Chlorine (Cl) has a first ionization energy of 12.97 eV. For argon (Ar), the first ionization energy is 15.76 eV.